We ran r²SCAN with HSE06 band edges on Ta vacancy in NaTa3O8 (Ibam) (site 8j at 0.24 0.26 0) (remark: further charges may be stable) and found that its E_ZPL (electron capture, initial charge 0) is 2.32 eV, its structural relaxation energy after a defect of charge 0 captures an electron is 1.27 eV, its emission peak energy for radiative electron capture in charge state 0 is 1.05 eV and its luminescence band width at 300 K for capture of an electron by the defect with charge 0 is 0.69 eV.

We ran HSE06 on CdBaO2 (I-42d) and found that its theoretical VBM–CBM gap is 2.91 eV.

We ran HSE06 on a Cu–N defect pair (Cu(i)–N(O)) in corundum (Al2O3) (remark: the host may rearrange around N_O–Cu_i(-2); the host may rearrange around Cu_i(-1)) and found that its association energy (isolated defects minus complex) for Fermi energy at the conduction band edge is 0.28 eV.

When a-Hf0.65Mg0.18Al0.17O1.74 is calculated with r²SCAN+rVV10 (remark: a learned potential made the glass), the material density is 7.85 g cm⁻³.

We ran r²SCAN+rVV10 with HSE06 band edges on P4/mmm MnAl(001) on P-4m2 InGaAs2(112) [zincblende (110)] (remark: this method failed a lab check: a barrier's change between two metals on one substrate) and found that its ΦBn is -0.10 eV and its ΦBp is 0.66 eV.

We ran r²SCAN on the (001) surface of Li2In3Sn3 (I-4m2) and found that its surface formation energy is 0.57 J/m^2.

When a (110)-oriented surface of pre-perovskite TiPbO3 (Pb-terminated, with O beneath, from the bulk band edges) is calculated with HSE06, the surface electron affinity (EA) is 2.05 eV.

We ran r²SCAN on GaInMgS4 (I-4) and found that its phonon free energy at 50 K is 41 meV per atom, its phonon free energy at 100 K is 38 meV per atom, its phonon free energy at 200 K is 22 meV per atom, its phonon free energy at 298 K is -3 meV per atom, its phonon free energy at 600 K is -122 meV per atom and its phonon free energy at 1000 K is -337 meV per atom.

We ran PBEsol, with HSE06's band energies on Zn3CdSe4 (P-43m) and found that its relative contribution of acoustic phonons to the resistivity for conduction electrons, to the nearest 5 per cent is 0.00 %, its momentum relaxation time τm of electrons is 61 fs, its electron mobility μe along the most favorable axis, from full electron–phonon matrix elements is 790 cm² V⁻¹ s⁻¹, its thermopower magnitude at an electron density of 10¹⁸ cm⁻³ from the same model is 210 μV/K, its m*_DOS (electrons, HSE06 bands) is 0.13 m₀ and its percentage of hole resistivity due to acoustic phonon scattering (rounded to the nearest 5%) is 5 %.

As measured, Ir2Lu2O7 (Fd-3m) has a bulk modulus of 210.4 GPa (pyrochlore, powder, 300 K, high-pressure synchrotron XRD). We ran r²SCAN on pyrochlore iridate Ir2Lu2O7 and found that its logarithmic volume derivative of the magnetic moment is 0.03 and its bulk modulus B is 225 GPa.

When Mn2(PO4)F (C2/c) is calculated with r²SCAN+U, the per cent change in a-axis length for a unit-cell volume change of 1 per cent is 0.33, the axial strain εb (%) at a volume strain of 1% is 0.33 and the linear strain along c (%) per 1% increase in volume is 0.31.

We ran r²SCAN+rVV10 on a (110)-oriented surface of WKO3 (Pm-3m) and found that its surface formation energy is 1.67 J/m^2.

When ZnCu2Sc2 (Immm) is calculated with r²SCAN, the plasma frequency is 4.05 eV, the root mean square (RMS) electron velocity on the Fermi surface is 3.68 ×10⁵ m/s, the ρ0 × λ is 12.6 ×10⁻¹⁶ Ω m², the ωp,min is 3.82 eV, the maximum plasma energy ħω_p is 4.37 eV and the ρλ product along the best axis is 11.7 ×10⁻¹⁶ Ω m².

When TaMnMg2N4 (P2/m) is calculated with r²SCAN, the lightness in the CIE L*a*b* color space is 61, the a* is -1, the b* is -6 and the CIELAB chroma C* is 6.

We ran SevenNet-l3i5 (machine-learned potential) on Rh7Co2 (P-31m) (remark: not the ground state) and found that its volume per atom is 13.6 Å³ per atom.

When In2IrRh (Pmmm) is calculated with r²SCAN, the principal EFG component Vzz at the Rh site is 2.62 ×10²¹ V/m², the principal EFG component Vzz at the In site is -2.76 ×10²¹ V/m², the η of the EFG at In is 0.07, the abs(CQ) for In is 51.4 MHz and the max. NQR freq. (In) is 8.57 MHz.

We ran r²SCAN on L21 SnPd2Y and found that its r2SCAN electrical resistivity anisotropy ratio (max/min) is 1.00, its phonon contribution to the resistivity at 77 K (Ziman formula, r2SCAN meta-GGA) is 24.75 μΩ cm, its temperature coefficient of resistivity (TCR) due to electron-phonon scattering at 300 K, calculated with r2SCAN is 0.336 % per K, its r2SCAN Drude scattering time τ at 300 K is 2.3 fs and its intraband plasma energy at the r2SCAN level is 4.56 eV.

When Pd3RhLa2As4 (P-4m2) is calculated with r²SCAN, the ρλ figure of merit along the worst transport axis is 47.3 ×10⁻¹⁶ Ω m².

We ran r²SCAN+rVV10 on ErBa2Cl7 (P2_1/c) and found that its valence-band hole effective mass at an angle of 7° to the reciprocal axis a* is 8.2 m₀, its effective hole mass parallel to b is 28 m₀ and its m* of holes at 7° from the c-axis is 32 m₀.

When PtSr4 (Cmce) is calculated with r²SCAN+rVV10, the heat of formation is -0.43 eV atom⁻¹.

We ran HSE06 on BaNa2Rb2F7 (C2/m) and found that its theoretical VBM–CBM gap is 1.39 eV.

We ran r²SCAN on Cu2RhFe (I-4m2) and found that its magnetization M is 0.98 Bohr magnetons per atom.

We ran r²SCAN on Al5N4P (I-4m2) and found that its unit-cell parameter a is 3.254 Å and its c-axis lattice parameter is 22.69 Å.

When Mn2PbF6 (P-31m) (ISPIN = 1) is calculated with r²SCAN, the theoretical VBM–CBM gap is 0.00 eV.